Simulation summary

## wurtzite MgO
DFT (LDA) results
volume: 11.7 Å³ per atom
experimental value: MgO (Fm-3m): volume = 9.35 Å³/atom (300 K, diffraction)

## L12 Al3Ti [No. 221], -1% uniaxial strain along [110]
DFT-HSE06 results
volume: 15.4 Å³ per atom

## Au2BaGe2 [No. 139]
HISS+SOC results
volume: 22.4 Å³ per atom

## Na4ICl3 [P2/c]
r2SCAN+rVV10 results
volume: 24.4 Å³ per atom

## Zr4Te5S [C2/m], +1.5% biaxial strain in the (010) plane
DFT-r2SCAN results
volume: 27.4 Å³ per atom

## GaPtSn [No. 216]
DFT-r2SCAN results
volume: 20.0 Å³ per atom

## Na2TlAcBr6 [R3]
r2SCAN+rVV10 results
volume: 34.2 Å³ per atom

## Ag6InNi3Sb [No. 8], +0.5% uniaxial strain along [010]
DFT-HSE06 results
volume: 16.4 Å³ per atom

## CuMg14O16Zn [No. 47]
r2SCAN+U results
volume: 9.3 Å³ per atom

## Hf2ZrTi3N6 [C2/m], at 6 GPa
HSEsol+SOC results
volume: 10.1 Å³ per atom

## ScAlN2 [P3m1], -2.4% biaxial strain in the (0001) plane
DFT-r2SCAN results
volume: 12.1 Å³ per atom

## YCmCl6 [No. 5]
r2SCAN+rVV10 results
volume: 30.9 Å³ per atom

## BaPt2Zn2 [No. 139], at 1 GPa
DFT-PBEsol results
volume: 20.1 Å³ per atom

## Sn3TeSe8 [R-3m]
rVV10 results
volume: 27.8 Å³ per atom

## CdAl2O4 [P21/m], +1% biaxial strain in the (001) plane
DFT-PBEsol results
volume: 10.5 Å³ per atom

## AlGa2Ni5 [No. 139]
DFT-r2SCAN results
volume: 11.4 Å³ per atom

## Nb3Ru2Ir [Cmmm]
DFT-r2SCAN results
volume: 15.8 Å³ per atom

## CSi2Sn [No. 25]
DFT-PBEsol results
volume: 17.0 Å³ per atom

## SrCeNi2Ge4 [Amm2]
DFT-r2SCAN results
volume: 19.2 Å³ per atom

## In3Rh4Y [No. 166]
DFT-r2SCAN results
volume: 17.2 Å³ per atom

## YNiB2 [Amm2], +2.25% uniaxial strain along [100]
DFT-r2SCAN results
volume: 13.8 Å³ per atom

## MgSe3Zr [No. 141]
r2SCAN+rVV10 results
volume: 25.5 Å³ per atom

## CoTe4Ti2 [No. 12]
vdW-DF-C09 results
volume: 22.0 Å³ per atom

## FeNbTi2 [No. 123]
DFT-r2SCAN results
volume: 15.4 Å³ per atom